Calculated properties

When WNb12O33 in C2 is calculated with r²SCAN (remark: without LO-TO splitting), the highest zone-center phonon frequency is 1008 cm⁻¹. Experiment gives it a highest zone-centre phonon of 992 cm⁻¹ (powder, Raman spectroscopy).
When CoFe2Mn in Pmm2 is calculated with PBEsol (remark: without LO-TO splitting), the highest zone-center phonon frequency is 330 cm⁻¹.
We ran rVV10 on ferrocene (C10H10Fe) in P2_1/c (at 3 GPa) (remark: without LO-TO splitting) and found that its highest zone-center phonon frequency is 3207 cm⁻¹. Experimentally, C10H10Fe (P21/c) at ambient pressure has a highest zone-centre phonon of 3105 cm⁻¹ (powder, 295 K, FTIR in KBr pellet).
When Zn2PdMg4 in R-3m is calculated with PET-OMat-S (machine-learned potential) (remark: without LO-TO splitting), the highest zone-center phonon frequency is 258 cm⁻¹.
We ran r²SCAN on InAlCd4Sr2Si2 in C2 (at 1.5 GPa) (remark: without LO-TO splitting) and found that its highest zone-center phonon frequency is 324 cm⁻¹.
When AgBiS2O8 in R-3 is calculated with r²SCAN (remark: has imaginary modes; without LO-TO splitting), the highest zone-center phonon frequency is 1258 cm⁻¹.
We ran r²SCAN on Ba4OF6 in P42/nmc (remark: without LO-TO splitting) and found that its highest zone-center phonon frequency is 364 cm⁻¹.
We ran PBEsol on IrSnTe in P21/c (-4.5% biaxial strain in the (001) plane, other dimensions held) (remark: without LO-TO splitting) and found that its highest zone-center phonon frequency is 261 cm⁻¹.